Computed values

Experimentally, K2ZnTe2 (Ibam) has a band gap of 3.0 eV (powder, optical). When K₂ZnTe₂ in Ibam is calculated with G0W0 with the Bethe-Salpeter equation (from r²SCAN) (remark: estimated for the indirect exciton, with the direct one at 3.12 eV), the computed optical gap by G0W0 and the Bethe-Salpeter equation is 2.99 eV.